Computed values

[r2SCAN] A15 Mo3Si (Pm-3n): volume = 14.6 Å^3/atom; vs expt.: volume = 14.64 Å³/atom (diffraction)
[r2SCAN] NpCoSi (Pnma): mass density = 10.85 g cm⁻³, decomposition energy ΔEd (compound minus competing phases) = -44 meV atom⁻¹, cohesive energy Ec = 5.13 eV per atom, density of states at the Fermi energy = 0.62 per eV per atom
[r2SCAN] Na2AgPO4 (I-4): mass density = 3.77 g cm⁻³, decomposition energy ΔEd (compound minus competing phases) = 34 meV atom⁻¹, cohesive energy Ec = 4.43 eV per atom
[r2SCAN] Hf2TaB6 (P63/mmc): mass density = 11.60 g cm⁻³, cohesive energy Ec = 7.38 eV per atom, density of states at the Fermi energy = 0.15 per eV per atom
[HSE06] Cs3RbO2 (R-3m): computed band gap = 1.67 eV
[PBE] zinc telluride, biaxially strained by +3% in the (001) plane, cell otherwise fixed: energy relative to the unstrained structure = 14.25 meV atom⁻¹, ⟨σ∥⟩ (tension positive) = 2.516 GPa
[r²SCAN+U] Ba4CrO5 (Cmcm): largest atomic magnetic moment = 2.86 Bohr magnetons, net magnetization = 0.00 T, energy gain of the FM state over the most stable alternative spin configuration = -128 meV per magnetic atom
[r²SCAN+rVV10] Tl3TaTe4 (I-43m): mass density = 7.61 g cm⁻³, decomposition energy ΔEd (compound minus competing phases) = 14 meV atom⁻¹, cohesive energy Ec = 3.53 eV per atom
[r2SCAN] NaLiTa2O6 (Cmmm) (remark: doubtful): hole eff. mass (directional harmonic avg.) = 1.669 mₑ
[PBEsol, quasi-harmonic to first order] ZrNbSi (I4/mmm): average linear thermal expansion coefficient at room temperature (PBEsol) = 6.6 ppm/°C, PBEsol mean coefficient of linear thermal expansion (CLTE) between 300 and 1000 K = 7.2 ppm/°C, thermodynamic Gruneisen parameter γth from PBEsol at room temperature = 1.47, isochoric thermal pressure coefficient at room temperature calculated with the PBEsol functional = 3.12 MPa/K, coefficient of linear thermal expansion parallel to the a axis at room temperature calculated with PBEsol = 7.3 ppm/°C, axial thermal expansivity in the b direction at room temperature from DFT-PBEsol = 7.3 ppm/°C
[r2SCAN] Na2AgTaO4 (P2/c): rigidity modulus = 37.5 GPa, Young's modulus = 96.5 GPa
[r²SCAN+U+rVV10] LiVI3 (P6322): mass density = 4.81 g cm⁻³
[vdW-DF2] Nb2TiC3 (P-3m1), in the unit cell of Hf2TiC3: density of electronic states g(E) within roughly 0.2 eV on either side of the Fermi level = 0.413 states/eV per atom
[PBE+D3(BJ)] H4MgCdO4 (C2/m), atomically thin sheet, 2L: cleavage energy = 0.57 J/m2
[PBE] Be2BO2N (P3m1): net spin moment = 0.00 μB per atom
[SCAN] ZnZr2NiIn (Cmmm): density of electronic states g(E) within roughly 0.4 eV on either side of the Fermi level = 0.584 states/eV per atom